First-principles data

| compound | symmetry | system | measured | theory | volume [Å³/atom] |
|---|---|---|---|---|---|
| C8H6N2O2Te4 | P-1, #2 | +1% biaxial strain in the (010) plane | - | r2SCAN+D3(BJ) | 14.8 |
| aluminum bismuth chloride AlBiCl6 | P312, #149 | - | AlBiCl6 (P21/c): volume 29.79 Å³/atom (diffraction) | r2SCAN+D3(BJ) | 27.4 |
| 2H-tantalum disulfide | - | +3% biaxial strain in the (0001) plane | unstrained TaS2 (P63/mmc): volume 19.18 Å³/atom (diffraction) | HSE06+D3(BJ) | 18.9 |
| Hf2Au3Li intermetallic | P4mm, #99 | - | - | OFR2 | 17.6 |
| Hf2ZrSe6 | R-3 | - | - | HSE06+D3(BJ) | 23.7 |
| scandium tungsten aluminum carbide Sc4W2Al3C3 | C2/c, #15 | - | - | r²SCAN | 15.4 |
| KTeS3 | P-1, #2 | - | - | r2SCAN+rVV10 | 28.2 |
| ordered MgSnP1.5Sb0.5 | C2, #5 | - | - | PBEsol | 26.9 |
| cesium cobalt rhodium selenide CsCoRhSe3 | P2_1/m, #11 | - | - | r2SCAN+rVV10 | 24.8 |
| CoRhAl2 intermetallic | P4/mmm, #123 | - | - | r²SCAN | 12.5 |
| Sr5Ca7 intermetallic | Pmm2, #25 | - | - | r²SCAN | 48.5 |
| NaHg3 | P6/mmm | no spin | - | r²SCAN | 24.8 |